{"formula": "Rh2Pd2PtIn6", "sg": "P4/mmm, #123", "xc": "GGA-PBE", "volume per atom [Å³/atom]": 18.9}
{"formula": "Cs2BaTe2", "sg": "C2/c, #15", "xc": "r²SCAN", "formation energy per atom [eV/atom]": -1.48}
{"formula": "KAuO2", "sg": "Cmcm", "xc": "HSE", "computed smallest direct band-gap energy Eg,dir [eV]": 3.73}
{"formula": "MoW2", "sg": "I4/mmm, #139", "xc": "LDA+SOC", "computed bandgap [eV]": 0.00}
{"formula": "magnesium scandium selenide", "sg": "Imma, #74", "xc": "HSE", "computed smallest direct band-gap energy Eg,dir [eV]": 1.56, "experimental value": "MgSc2Se4 (Fd-3m): optical gap = 2.3 eV (a weak edge, below a stronger one near 2.8 eV, at 295 K, from a Tauc plot of absorption, on a powder)"}
{"formula": "perovskite potassium magnesium trifluoride", "sg": "Pm-3m, #221", "xc": "GGA-PBEsol", "average electron effective mass [m_0]": 0.51}
{"formula": "CsBrF4", "sg": "Immm", "xc": "r²SCAN, of the electrons alone, at long wavelengths", "index of refraction": 1.564, "birefringence": 0.221}
{"formula": "zinc(II) oxide", "case": "+2.4% biaxial strain in the (0001) plane", "xc": "GGA-PBEsol", "volume per atom [Å³/atom]": 12.0, "experimental value": "unstrained ZnO (P63mc): volume = 11.90 Å³/atom (293 K, diffraction)"}